| compound | space group | system | theory | remark | result | expt. |
|---|---|---|---|---|---|---|
| P6422 TaSi2(0001) on Pm-3m ScF3(100), fit 2 | - | - | r2SCAN+rVV10 with HSE06 band edges | this method failed a lab check: a barrier's change between two metals on one substrate | φ_Bn 1.41 eV; φ_Bp 7.38 eV | - |
| CaTbCuSe₂S | Cmcm | - | DFT-r2SCAN | 4f levels left out | convex hull distance ΔE_hull 4 meV/atom; density 5.65 g/cm3 | - |
| cadmium ferrite (CdFe₂O₄) | - | - | DFT-HSE06 | - | computed smallest direct gap 3.45 eV | CdFe2O4 (alloy, Fd-3m): smallest direct gap = 2.1 eV (film, 130 nm, optical absorption) |
| RuCuAl₆ | Cmmm | - | DFT-PBEsol | - | average DOS within approximately ±0.2 eV of the Fermi level 0.391 states/eV per atom | - |
| BN | P6₃/mmc | - | GW (G0W0@r2SCAN) | - | computed smallest direct gap 6.31 eV; quasiparticle residue at the top of the valence band 0.80; renormalisation factor Z at the conduction-band minimum 0.84 | BN (hexagonal (layered), P63/mmc): smallest direct gap = 6.42 eV (film, 300 K, photocurrent excitation spectroscopy) |
| Ni(110) [Fm3̄m] on a B(112̄0) [R3̄m] substrate, fit 3 | - | - | r2SCAN+rVV10 | - | shortest distance across the interface 1.91 Å; interface dipole Δ 0.164 eV | - |
| V₁₂Ga₃Si | Pmmm | - | DFT-r2SCAN | - | Si 3p orbital occupancy per atom 3.2; mean energy of the filled silicon 3p states measured from the Fermi level -3.61 eV | - |
| Sr₂Ga₅Sn | Cmcm | - | DFT-r2SCAN | - | intensity reflection coefficient at 450 nm 60 %; intensity reflection coefficient at 550 nm 57 %; intensity reflection coefficient at 633 nm 55 %; intensity reflection coefficient at 650 nm 55 % | - |
| Y₃BO₆ | Cmc2₁ | - | DFT-r2SCAN | - | average volume of yttrium atoms by Bader partitioning 12.4 Å³; average volume of boron atoms by Bader partitioning 1.3 Å³; average volume of oxygen atoms by Bader partitioning 13.9 Å³ | - |
| Ga₃AlN₂As₂ | Pm | -2% biaxial strain in the (001) plane | MS0 | - | average DOS within approximately ±0.2 eV of the Fermi level 0.033 states/eV per atom | - |
| Ba₂InSbSe₅ | Cmc2₁ | F at the Se position (F_Se), site 4a at 0 0.28 0.03 | r2SCAN+rVV10 with HSE06 band edges | By its imaginary polar vibration the perfect crystal would distort at 0 K, and these numbers are for the undistorted form | ZPL energy for hole capture by the 0 charge state 1.24 eV; Franck-Condon shift d_FC for capture of a hole by a center of charge 0 0.93 eV; avg. phonon energy (h⁺ capture at q = 0) 14 meV; lower bound on the Huang–Rhys factor S for hole capture in charge state 0 65.8; classical hole capture barrier from the configuration coordinate diagram (initial charge 0) 0.03 eV | - |
| Mn₄Ge₂CN | P3̄m1 | - | DFT-r2SCAN | - | plasma frequency ω_p 2.82 eV; v_F,rms 3.09 ×10⁵ m/s; product of electrical resistivity ρ and carrier mean free path λ 21.3 ×10⁻¹⁶ Ω m²; lowest plasma frequency ω_p 2.40 eV; largest principal value of ω_p 3.00 eV; ρ_0λ along the best axis 19.6 ×10⁻¹⁶ Ω m² | - |
| Sr₂PtAuGa₁₂ | I4/mmm | +2% biaxial strain in the (100) plane | r2SCAN+SOC | - | average DOS within approximately ±0.4 eV of the Fermi level 0.276 states/eV per atom | - |
| Er₆Co₂Ga | Immm | - | DFT-r2SCAN | - | (ρλ)_max (worst transport axis) 44.7 ×10⁻¹⁶ Ω m²; spin polarization of the current -2 % | - |
| V6CrSn | Pm-3 | - | DFT-r2SCAN | - | mean net atomic charge of V from Bader analysis 0.31 e; mean net atomic charge of Cr from Bader analysis -0.58 e; mean net atomic charge of Sn from Bader analysis -1.25 e | - |
| TiCo₄Al₅ | P4/mmm | - | DFT-r2SCAN | - | magnetic moment per atom 0.00 μ_B/atom | - |